Simulation summary

| Formula | Space group | Case | experiment | Theory | Result |
|---|---|---|---|---|---|
| Pb2NiMoO6 | Fm-3m, #225 | - | - | r2SCAN+rVV10 | mass density 9.01 g cm⁻³; decomposition energy (negative if stable) 50 meV/atom; cohesive energy of the solid 5.07 eV atom⁻¹ |
| KGa2I3Br4 | P1, #1 | - | - | evGW0 from r2SCAN | minimum direct band gap (evGW0) 5.68 eV |
| SnSi3 | Fmm2, #42 | biaxial ε_∥ = +0.5%, (001) plane | - | PBEsol | bulk modulus 67 GPa |
| CsGe2SiP3 | Pmc21, #26 | - | - | r2SCAN+rVV10 | magnetization M 0.00 μB per atom |
| Cs3Cu3P2 | R-3m | - | - | r2SCAN+rVV10 | average volume per atom 27.9 Å^3/atom |
| Cs3Ca2MgBi3 | Cmme, #67 | - | - | r2SCAN+rVV10 | magnetization M 0.00 μB per atom |
| NaBeAs | P4/nmm, #129 | - | - | HSE06 | calculated E_g (direct) 2.02 eV |
| zinc blende AlP | - | biaxial ε_∥ = -2%, (001) plane | - | MACE-MPA-0 (machine-learned potential) | strain energy per atom 6.210 meV/atom; average in-plane stress (σ_xx + σ_yy)/2 (tensile > 0) -2.460 GPa |
| Rb2Be2O3 | P21/c | gap: G0W0 | - | the Bethe-Salpeter equation (on r2SCAN's bands) | BSE binding energy of the lowest singlet exciton 1.096 eV; first bright exciton energy above S_1 26 meV; E(first non-dark singlet) − E(S_1) 26 meV; total oscillator strength of the lowest bright exciton 0.17 per nm³; polarization-maximized oscillator strength of the lowest bright excitonic transition 0.5 per nm³; exciton singlet–triplet splitting 137.5 meV |
| Mg4H3F5 | Imm2, #44 | - | - | PBEsol | bulk modulus 78 GPa |
| TlTcO4 | I41/a | - | - | DD-r2SCANH with spin-orbit coupling | calculated energy band gap 4.01 eV |
| diamond-cubic Ge | Fd-3m, #227 | - | a = 5.66 Å (298 K), density 5.32 g/cm³ (diamond, 298 K) | PBEsol | cell length a 5.672 Å; mass density 5.288 g cm⁻³; mean nearest-neighbor separation 2.456 Å; mean interatomic distance between germanium and its 4 nearest neighbouring atoms 2.456 Å |
| NaCoIn5 | P4/mmm, #123 | - | - | r2SCAN | average volume per atom 22.2 Å^3/atom |
| K5Ti3O6F5 | P21/m, #11 | - | - | r2SCAN+rVV10 | average volume per atom 14.2 Å^3/atom |
| RuNiSi2 (100) surface | P21, #4 | 9.1-Å-thick slab | - | PBEsol | mean nearest-neighbor separation 2.333 Å; extent of the slab's atomic coordinates along the surface normal 8.066 Å; min. internuclear distance 2.294 Å |
| TaMoO4 | P2/c | - | - | r2SCAN | calculated energy band gap 1.40 eV |
| rutile SnO2 | P42/mnm, #136 | biaxial ε_∥ = -4.5%, (001) plane | unstrained SnO2 (P42/mnm): volume 11.91 Å³/atom (diffraction) | LDA | average volume per atom 11.1 Å^3/atom |
| AlB2-type TiB2 | P6/mmm | - | resistivity 9 μΩ cm (298 K, probably sintered sample), resistivity 6.5 μΩ cm (single crystal, along c, 293 K) | PBEsol | lowest zone-center optical phonon frequency (negative if imaginary) 525.7 1/cm; phonon-induced electrical resistivity parallel to the basal plane at 300 K 6.002 μΩ·cm; phonon-limited electrical resistivity ρ_c at 300 K 7.564 μΩ·cm; electron-phonon coupling constant λ 0.115; 300 K electron mean free path 41.11 nm |
| TaWO5I | Cm, #8 | - | - | r2SCAN+rVV10 | average volume per atom 16.2 Å^3/atom |
| ZrTe2Se | P21/m | - | - | rev-vdW-DF2 | average volume per atom 27.5 Å^3/atom |
| antiperovskite Lu3InN | - | - | - | optB88-vdW | N(E) within ~0.2 eV of E_F 0.386 states/eV per atom |
| Y3C3SCl | C2/m, #12 | - | - | r2SCAN+rVV10 | enthalpy of formation -1.36 eV atom⁻¹ |
| CaMg2Si2 | P4/mmm, #123 | - | - | r2SCAN | enthalpy of formation -0.32 eV atom⁻¹ |
| NbOBrI | C2, #5 | 2D sheet, 2-layer stack | - | PBE+D3(BJ) | cleaving energy 0.27 J/m² |